Computed values

[HISS] trigonal AlNdSi2 (No. 164): magnetization M = 0.76 Bohr magnetons per atom
[r2SCAN+rVV10] tetragonal CuSbAs2(112) slab (No. 122): γ_surf = 0.56 J/m^2
[r2SCAN+rVV10] orthorhombic VTe5 (No. 63): average Bader volume of V = 11.5 Å^3, average Bader volume of Te = 35.3 Å^3
[DD-RSH-CAM, as a correction to r2SCAN+rVV10] rock-salt CaSe (Fm-3m), (100) surface: surface ionisation energy (DD-RSH-CAM) = 5.51 eV, surface electron affinity χ calculated with DD-RSH-CAM = 2.05 eV [lab value: CaSe (Fm-3m): surface electron affinity 2.32 eV (temperature dependence of conductivity and thermionic emission)]
[the RPA on the bulk modulus (on r2SCAN's orbitals)] tetragonal Zn2GeSiP4 (No. 82): bulk modulus K calculated within the RPA = 89.8 GPa
[DFT-r2SCAN] Y2CuAgGa2 (P3m1): partial DOS of Y 4d states at E_F per eV and Y atom = 0.65, partial DOS of Cu 3d states at E_F per eV and Cu atom = 0.061, partial DOS of Ag 4d states at E_F per eV and Ag atom = 0.049, partial DOS of Ga 4s states at E_F per eV and Ga atom = 0.015, partial DOS of Ga 4p states at E_F per eV and Ga atom = 0.25
[r2SCAN+rVV10] orthorhombic PuAgCsSe3 (No. 63): largest sphere-integrated spin magnetisation = 4.29 μB, ΔE (lowest non-altermagnetic order minus lowest altermagnetic order) = -20 meV per magnetic atom
[DFT-r2SCAN] trigonal RbGeIO6 (No. 149): I–O nearest-neighbor distance = 1.89 Å, Ge–O nearest-neighbor distance = 1.91 Å, Rb–O nearest-neighbor distance = 2.88 Å
[DFT-r2SCAN] CoNi2As4 (C2/m): V_zz(Co) = -2.64 ×10²¹ V/m², quadrupole asymmetry parameter for cobalt = 0.33, absolute value of the nuclear quadrupole coupling constant of cobalt = 26.8 MHz, highest zero-field quadrupole resonance frequency of the Co nuclei = 5.69 MHz, V_zz(Ni) = 1.42 ×10²¹ V/m², quadrupole asymmetry parameter for nickel = 0.15
[DFT-r2SCAN] trigonal TiMgTeO6 (No. 163): bulk modulus divided by modulus of rigidity = 1.92, longitudinal speed of sound = 6.72 km/s, transverse acoustic velocity = 3.73 km/s, v_m = 4.15 km/s, T_Debye = 553 K, minimum lattice thermal conductivity κ_min = 1.6 W/m-K
[DFT-r2SCAN] Tl2ZrW3O12 (R-3m): number of 5d electrons per tungsten atom in filled states = 3.0, VBM-referenced center of mass of the occupied W 5d partial DOS = -4.11 eV, number of 2p electrons per oxygen atom in filled states = 4.8, VBM-referenced center of mass of the occupied O 2p partial DOS = -2.20 eV
[DD-RSH-CAM] Ag2CdO4 (I41/a), Cl on O's site (remark: further charges may be stable): (0/+1) defect level above the top of the valence band = 1.83 eV, (0/+1) defect level below the bottom of the conduction band = 0.74 eV
[DFT-HSE06] triclinic Fe7Ca3Si6O24 (No. 1): computed band gap E_g = 2.24 eV
[SevenNet-l3i5 (machine-learned potential)] orthorhombic Ge2Si2C (No. 44) (remark: doubtful: it relaxed to a cell whose proportions differ from the given one's by over 8%): elastic-constant Debye temperature T_D = 394.5 K
[r2SCAN with HSE06 band edges] tetragonal ScLiO2 (No. 141), vacant scandium site (remark: further charges may be stable): (−3/−2) defect level above the top of the valence band = 1.75 eV, (−3/−2) defect level below the bottom of the conduction band = 4.01 eV
[DFT-r2SCAN] monoclinic GdSO4Cl (No. 14), at 300 K: cubic anharmonic force as a percentage of the harmonic force at classical thermal displacements = 13
[r2SCAN with HSE06 band edges] ZnTi(BO3)2 (P21/c), Co on Zn's site (remark: further charges may be stable; Its formation energy is below zero at every Fermi level, so either the crystal takes up this defect in bulk, or a competing phase that would limit it isn't listed): emission linewidth at room temperature for electron capture by the +1 charge state = 0.64 eV
[LAK] γ''-NbNi3 (I4/mmm): density of electronic states g(E) within roughly 0.2 eV on either side of the Fermi level = 0.426 states/eV per atom, average Fermi velocity = 3.979 10⁵ m/s
[r2SCAN+rVV10] trigonal Te(10-10) on top of cubic KBr(100): interfacial work of separation = 0.21 J/m^2, shortest interatomic distance across the interface = 3.43 Å, dipole-induced potential shift at the interface = 0.54 eV
[r2SCAN+U] monoclinic VAlCa2O5 (No. 8): V_zz(V) = -5.28 ×10²¹ V/m², quadrupole asymmetry parameter for vanadium = 0.76, absolute value of the nuclear quadrupole coupling constant of vanadium = 6.64 MHz, highest zero-field quadrupole resonance frequency of the V nuclei = 1.33 MHz
[r2SCAN+rVV10] monoclinic Sn2MoHfSe8 (No. 12), sheet, 1 layer (remark: not the ground state): computed band gap E_g = 0.00 eV
[r2SCAN, from the optical spectrum] LiCaO (P4/nmm): free-carrier plasma energy = 3.32 eV
[DFT-r2SCAN] monoclinic Rb2C2O4 (No. 14): average Bader volume of Rb = 26.0 Å^3, average Bader volume of C = 4.7 Å^3, average Bader volume of O = 18.1 Å^3
[DFT-HSE06] alpha-Al2O3, vacant oxygen site neighboring a substitutional carbon impurity at the aluminum site (remark: C_Al–v_O(-1) can rearrange into a lower defect; C_Al–v_O can rearrange into a lower defect): (−1/+1) defect level above the top of the valence band = 4.57 eV, (−1/+1) defect level below the bottom of the conduction band = 3.54 eV
[r2SCAN+rVV10 with HSE06 band edges] AgBiP2Se6 (R-3), Cl on Se's site, site 18f at 0.0 0.37 0.63, in the growth that favours it most (remark: further charges may be stable): defect formation enthalpy with the Fermi energy at midgap = 0.72 eV
[r2SCAN+U+rVV10] monoclinic WF5 (No. 15): hull distance = 66 meV atom⁻¹, density = 5.65 g/cm^3
[DFT-r2SCAN] CaGa2TeO6 (C2/c): number of 5p electrons per tellurium atom in filled states = 1.8, VBM-referenced center of mass of the occupied Te 5p partial DOS = -4.59 eV, number of 2p electrons per oxygen atom in filled states = 5.0, VBM-referenced center of mass of the occupied O 2p partial DOS = -2.57 eV
[DFT-HSE06] orthorhombic AuHI (No. 69): computed direct band gap = 3.02 eV, bandgap calculated with spin–orbit coupling (SOC) = 2.14 eV, computed min. direct gap (incl. SOC) = 2.86 eV
[r2SCAN+rVV10] hexagonal GaN(10-10) on top of hexagonal GaS(0001): interfacial work of separation = 0.367 J/m^2, shortest interatomic distance across the interface = 3.20 Å, dipole-induced potential shift at the interface = 0.255 eV
[r2SCAN+U] monoclinic VOF (No. 14): V_zz(V) = -6.94 ×10²¹ V/m², quadrupole asymmetry parameter for vanadium = 0.32, absolute value of the nuclear quadrupole coupling constant of vanadium = 8.73 MHz, highest zero-field quadrupole resonance frequency of the V nuclei = 1.85 MHz, V_zz(O) = 1.53 ×10²¹ V/m², quadrupole asymmetry parameter for oxygen = 1
[rigid-ion Morse (force field)] rhombohedral Sn2FeLiO6 (No. 146) (remark: not the ground state): incompressibility = 155 GPa
[r2SCAN+U] cubic WO2 (No. 225) (remark: One compound that might be among its lowest competing phases, W8O21 (from the Materials Project, space group Pbam, with 116 atoms in its primitive cell), went uncalculated, so the energy above the hull may be too low): hull distance = 0.0 meV atom⁻¹